Computed values

* Cu3Ti-type Cu3Sn, single strontium impurity atom: DFT (r2SCAN) (remark: it replaces Sn; with a chemical potential of 0.0 eV for the replaced atom) dissolution energy from the elemental solute 0.95 eV
* Ta4Nb4Rh (I4/mmm, #139): DFT (r2SCAN) Nb quadrupolar coupling magnitude 32.7 MHz, highest NQR transition frequency for Nb 5.45 MHz, V_zz at the Rh nucleus 10.4 ×10²¹ V/m², η_Q(Rh) 0.00
* Y3IrGa3 (Cmcm, #63): DFT (r2SCAN) (remark: the magnetic order is undecided) site magnetic moment (max.) 0.06 μB, saturation magnetisation μ_0M_s 0.03 T, absolute value of the spin polarization at E_F 30 %, ferromagnetic stabilization energy relative to the lowest competing magnetic order 2 meV per magnetic atom
* Li2CuSb (F-43m, #216): DFT-PBEsol ΔH_f -0.43 eV/atom
* Zr6PtSb2 (P-62m): DFT (r2SCAN) Zr 4d projected DOS at the Fermi level (states/eV per Zr atom) 0.83, Pt 5d projected DOS at the Fermi level (states/eV per Pt atom) 0.17, Sb 5s projected DOS at the Fermi level (states/eV per Sb atom) 0.006, Sb 5p projected DOS at the Fermi level (states/eV per Sb atom) 0.061
* W3PoTe12O48 (P-1, #2), temperature: 300, carriers: electrons, doping: 19: AMSET in r2SCAN electron mobility at room temperature (AMSET) 12 cm² V⁻¹ s⁻¹, AMSET-predicted Seebeck coefficient α at room temperature for 10¹⁹ cm⁻³ electron doping -265 uV/K, peak n-type thermoelectric power factor S²σ at room temperature from AMSET 2.2 μW/(cm K²)
* Yb3Cu4Ge4 (Immm, #71): DFT (r2SCAN) mean atomic volume 17.4 Å3/atom
* BeCl2·4H2O (P21/c): r2SCAN+rVV10 minimum oxygen–hydrogen bond distance d_min 0.98 Å, minimum beryllium–oxygen bond distance d_min 1.61 Å, minimum hydrogen–chlorine bond distance d_min 1.99 Å
* Rb5InPb8 (R-3m): DFT (r2SCAN) E_hull 0.0 meV per atom, E_coh 2.37 eV/atom, crystal density 6.48 g/cm^3, SOC-corrected formation energy -0.347 eV/atom
* TaB (Cmcm): PBEsol with spin–orbit coupling a-axis resistivity at room temperature 14 micro-ohm cm, b-axis resistivity at room temperature 9.4 micro-ohm cm, resistivity ρ_c at room temperature 9.4 micro-ohm cm [observed: resistivity 100 μΩ cm (rhombic)]
* zinc fluorosilicate (ZnSiF6) (R-3, #148), T/K = 300: DFT (r2SCAN) frequency ω at which the normalized cumulative κ_L reaches 50% 60 1/cm, frequency ω at which the normalized cumulative κ_L reaches 90% 168 1/cm
* o-silicon diphosphide (Pbam, #55), H at an interstitial site (H_{i}): the study of a defect in DD-RSH-CAM (with r2SCAN+rVV10's lattice and size correction) defect acceptor level above the VBM (DD-RSH-CAM) 1.47 eV, deepest defect level from the nearest band edge (DD-RSH-CAM) 0.49 eV, DD-RSH-CAM donor ionization energy of interstitial hydrogen (level below E_C) 0.49 eV, DD-RSH-CAM formation energy of H_i⁺ at the VBM referenced to H2 gas 0.11 eV
* InTa(PO4)2(SO4) (Cc, #9), In antisite on the Ta site (In_{Ta}): r2SCAN with HSE06 band edges (remark: further charges may be stable) photoluminescence linewidth at room temperature for recombination of a conduction-band electron with the defect in charge state -1 0.81 eV
* YScSi2O7 (C2, #5): DFT (r2SCAN) Y phonon band center 188 1/cm, Sc phonon band center 289 1/cm, Si phonon band center 588 1/cm, O phonon band center 495 1/cm
* MgAs2I8 (P-1): r2SCAN+rVV10 As quadrupolar coupling magnitude 67.9 MHz, highest NQR transition frequency for As 35.6 MHz
* NiSi2 contact to 6H-SiC(0001): DFT (r2SCAN) specific interface energy γ_i 1.60 J/m²
* MgB9N (R-3m), holes: HSE06 with spin–orbit coupling Seebeck coefficient (1e+18 cm⁻³ doping, 600 K) 654 uV/K, Seebeck coefficient (1e+19 cm⁻³ doping, 600 K) 456 uV/K, Seebeck coefficient (1e+20 cm⁻³ doping, 600 K) 266 uV/K, Seebeck coefficient (1e+21 cm⁻³ doping, 600 K) 106 uV/K
* C16H16N2O2Pd (P21/c, #14): r2SCAN+rVV10 ΔH_f -0.12 eV/atom
* SrMnCl6 (C2/c): r2SCAN+U+rVV10 manganese 3d occupation number per atom 5.0, DOS-weighted average of E − E_VBM over occupied Mn 3d states -3.91 eV, chlorine 3p occupation number per atom 5.5, DOS-weighted average of E − E_VBM over occupied Cl 3p states -1.79 eV
* Ga4NP3 (P3m1): hybrid DFT (HSE06) (remark: doubtful: it includes the strain energy of another functional's geometry) ΔH_f -0.32 eV/atom
* TiCoIrSi (F-43m, #216): DFT (r2SCAN) local magnetic moment on Ti 0.13 μB, local magnetic moment on Co 1.66 μB, local magnetic moment on Ir 0.22 μB, local magnetic moment on Si 0.04 μB
* AuGeAs (C2): DFT (r2SCAN) ratio of bulk to shear moduli (K/G) 1.96, longitudinal elastic wave velocity (v_l) 3.82 km/s, speed of sound (transverse waves) 2.10 km/s, Debye-averaged speed of sound 2.34 km/s, Debye temperature θ_D 250 K, minimal lattice thermal conductivity (k_min) 0.57 W/(m K)
* PbGaBrCl4 (C2/m): r2SCAN+rVV10 mean atomic volume 33.3 Å3/atom
* holmium polonide (HoPo) (Fm-3m, #225): r2SCAN+rVV10 mean atomic volume 30.4 Å3/atom [observed: volume 29.79 Å³/atom (diffraction)]